formula & symmetry & case & theory & remark & result & expt. \\
\hline
La3Y2Mg & P4/mmm & - & DFT-r2SCAN & - & N(E$_{F}$) 0.83 per eV per atom & - \\
MnPtSb6 & C2/m & neutral Pt vacancy, Pt-rich & DFT-r2SCAN & - & defect formation enthalpy ΔH$_{f}$ 2.30 eV & - \\
ordered Hf$_{0.875}$Ti$_{0.125}$O$_{2}$ & P2 & - & DFT-r2SCAN & - & magnetic moment per atom 0.00 μB/atom & - \\
Ca2SnS4 & P-4 & - & TASK & - & excess of the minimum direct energy gap over E$_{g}$ (DFT, TASK functional) 0.00 eV & - \\
CsNaS2 & Imm2 & - & DFT-PBEsol & doubtful: two programs disagree under PBEsol & hole effective mass (harmonic mean over directions) 1.997 m0 & - \\
AlNiTh & P-62m & - & DFT-r2SCAN & - & average QTAIM charge of Th 1.36 e; average QTAIM charge of Ni -1.77 e; average QTAIM charge of Al 0.41 e & - \\
Ca$_{2}$Ba$_{3}$As$_{4}$ & C2/m & - & r2SCAN+rVV10 & - & absorption cross section per unit volume of a small sphere in water from 400 to 700 nm 7.1 μm²/μm³; absorption cross section per unit volume of a small sphere in water from 700 to 1350 nm 0.63 μm²/μm³ & - \\
In$_{3}$Pt$_{12}$Co & P4/mmm & - & DFT-r2SCAN & - & zz component of the Co electric-field-gradient tensor in its principal axis system -3.71 ×10²¹ V/m²; asymmetry parameter η of the Co EFG tensor 0.00; Co quadrupolar coupling constant C$_{Q}$ (absolute value) 37.7 MHz; highest Co NQR frequency 8.07 MHz & - \\
Zr2PdSb3 & P-4m2 & - & DFT-r2SCAN & - & Re(ε) at 633 nm -0.95; imaginary permittivity ε″ at 633 nm 16 & - \\
a-Ga$_{14.5}$In$_{14.1}$Sn$_{9.5}$O$_{61.9}$ & - & - & r2SCAN with HSE06's shift & a learned potential made the glass & refractive index (633 nm) 2.023 & - \\
defect chalcopyrite In$_{2}$HgTe$_{4}$ & - & - & HSE06 with spin-orbit coupling where it matters, over all directions & - & electron effective mass 0.11 m0 & - \\
Cu2CdSiSeS3 & Cm & - & r2SCAN with independent particles and HSE06's gap & - & difference in optical absorption threshold between polarizations 0.10 eV; ε$_{∞}$ (IPA) 6.55; maximum theoretical power conversion efficiency (PCE) of a solar absorber layer 500 nm thick 17.3 %; absorption coefficient at 589 nm 0.00 per μm & - \\
RhRb$_{3}$O$_{2}$ & P4$_{1}$2$_{1}$2 & double counting: following, kelvin: 1200 & PBEsol+DMFT at 1200 K & - & proportion of states on the magnetic ions at the poorer edge of the DMFT band gap, defined as 0 if the gap is absent or set by a broad band 58 % & - \\
ordered GaP$_{0.6}$As$_{0.4}$ & R3m & - & PET-MAD-S 1.6 (machine-learned potential) & - & E$_{f}$ -0.48 eV atom⁻¹ & - \\
WTeS/MgPSe$_{3}$ heterobilayer & - & - & r2SCAN+rVV10 with HSE06 band edges & - & E$_{c}$(WTeS) - E$_{c}$(MgPSe$_{3}$) -0.814 eV & - \\
Lu4FeCo3C4 & P-4m2 & - & DFT-r2SCAN & - & maximum local magnetic moment 1.87 μ_B; net magnetization 0.00 T; magnitude of the spin polarization at the Fermi level 0.00 %; min(E$_{non}$-FM) − E$_{FM}$ -74 meV per magnetic atom & - \\
Ti$_{2}$Se & P6$_{3}$/mmc & - & MACE-MPA-0 (machine-learned potential) & - & lowest optical phonon frequency at Γ (imaginary shown as negative) 79.38 cm-1 & - \\
lanthanum oxycyanamide (La$_{2}$O$_{2}$(CN$_{2}$)) & P-3m1 & - & DFT-r2SCAN & - & static dielectric constant 13.1 & - \\
(100)-oriented GaPd$_{2}$SrSi surface & P4/nmm & 8.6-Å-thick slab & HSE03 & - & WF 3.54 eV & - \\
La3Cu on amorphous HfO2 & - & - & DFT-r2SCAN & a learned potential made the glass; this method failed a lab check: effective work function on HfO₂ & effective work function (EWF) 3.29 eV & - \\
BaPb$_{2}$C$_{2}$O$_{6}$F$_{2}$ & R-3m & - & r2SCAN+rVV10 & - & minimum C–O interatomic distance 1.29 Å; minimum Pb–F interatomic distance 2.22 Å; minimum Ba–O interatomic distance 2.82 Å & - \\
β-Si3N4 & P63/m & Ag on Si's site & DD-RSH-CAM & - & ε(+1/0) − E$_{v}$ 0.65 eV; donor ionization energy (+1/0) 6.26 eV; acceptor ionization energy (0/-1) 1.64 eV; E$_{c}$ − ε(0/-1) 5.28 eV; ε(-1/-2) − E$_{v}$ 2.47 eV; E$_{c}$ − ε(-1/-2) 4.45 eV & - \\
HfZr2PtSe8 & P2/m & As substituting for Se (next to 2 Pt and 1 Zr), 1 in 16 & MACE-MPA-0+D3(BJ) (machine-learned potential) & - & substitution energy 0.79 eV & - \\
L10 AgPd & - & - & DFT-r2SCAN & - & bulk modulus K 140 GPa & - \\
TbB3O6 & C2/c & - & DFT-r2SCAN & - & mean atomic volume 9.6 A^3/atom & volume = 9.72 Å³/atom (293 K, diffraction) \\
RhAg$_{2}$I$_{6}$ & R-3 & - & DFT (LDA) & doubtful: it includes the strain energy of another functional's geometry & E$_{f}$ -0.52 eV atom⁻¹ & - \\
Ni$_{4}$Co$_{3}$Zr$_{2}$ & Fmmm & - & DFT-r2SCAN & - & nearest-neighbour spacing d(Co–Co) 2.30 Å; nearest-neighbour spacing d(Ni–Ni) 2.35 Å; minimum Zr–Ni interatomic distance 2.70 Å & - \\
NpRbCsCl$_{6}$ & P-31c & - & r2SCAN+rVV10 & - & mean atomic volume 35.3 A^3/atom & - \\
BaZnTiSe4 & P4/nbm & at 300 K & r2SCAN+rVV10 & - & median MFP of heat-carrying phonons 20 nm; median speed of heat-carrying phonons 1.7 km s⁻¹; median relaxation time of heat-carrying phonons 12 ps & - \\
Cu$_{2}$Ag & Cmcm & - & MACE-MPA-0 (machine-learned potential) & - & arithmetic mean of the Voigt and Reuss shear moduli 35.06 GPa; Young's modulus (Voigt–Reuss–Hill average) 95.13 GPa; maximum zone-centre phonon frequency ω$_{max}$ of the modelled cell 194.8 cm-1; Poisson's ratio from the Hill-averaged bulk and shear moduli 0.356; polycrystalline P-wave velocity 4.128 km s⁻¹; isotropic aggregate V$_{S}$ 1.950 km s⁻¹ & - \\
FeRb$_{2}$F$_{5}$ & Pnma & - & DFT-HSE06 & - & largest sphere-integrated Fe moment magnitude 4.06 μ_B; largest sphere-integrated F moment magnitude 0.12 μ_B & ordered moment = 3.4 μB (for Fe, extrapolated to low temperature, non-collinear, neutron diffraction) \\
TlScSn2Br8 & P-1 & - & r2SCAN+rVV10 & - & E_above_hull 50 meV atom⁻¹; cohesive energy per atom 3.30 eV atom⁻¹; density 4.99 g/cm³; DFT+SOC formation energy -1.169 eV atom⁻¹ & - \\